U2Fe3Ge (P63/mmc): calculated and measured properties

Lattice constant a. In the lab it is 5.187 Å. Calculations give 5.121 Å with DFT-PBEsol.

Lattice constant c. In the lab it is 7.85 Å. Calculations give 7.404 Å with DFT-PBEsol.